The first ionization energy of the gallium (Ga) atom is 6.00 eV. The first ionization energy of germanium (Ge) is 7.90 eV. For arsenic (As), the first ionization energy is 9.79 eV. The first ionization energy of selenium (Se) is 9.75 eV. The first ionization energy of the bromine (Br) atom is 11.81 eV. The first ionization energy of krypton (Kr) is 14.00 eV.